DFT results

With r2SCAN, Reuss's bound at 300 K, we obtain for triclinic Be2Al6O11 (P-1, no. 2) a r2SCAN Reuss-averaged bulk modulus at 300 K of 216.5 GPa.
Calculations on orthorhombic HfTiN (Cmmm, no. 65) with r2SCAN, Reuss's bound at 300 K yield a r2SCAN Reuss-averaged bulk modulus at 300 K of 200.1 GPa.
With r2SCAN+rVV10, Reuss's bound at 300 K, we obtain for rock-salt NaCl a r2SCAN Reuss-averaged bulk modulus at 300 K of 25.6 GPa. Experimentally, NaCl (Fm-3m) has a bulk modulus of 25.2 GPa (halite).
With r2SCAN, Reuss's bound at 300 K, we obtain for anti-NiAs-type NbN a r2SCAN Reuss-averaged bulk modulus at 300 K of 323.2 GPa. When NbN (hexagonal epsilon-NbN, P63/mmc) is measured, the bulk modulus is 373.3 GPa (ceramic, 300 K, ultrasonic interferometry).
With r2SCAN, Reuss's bound at 300 K, we obtain for HfZrFe4 (F-43m) a r2SCAN Reuss-averaged bulk modulus at 300 K of 140.8 GPa.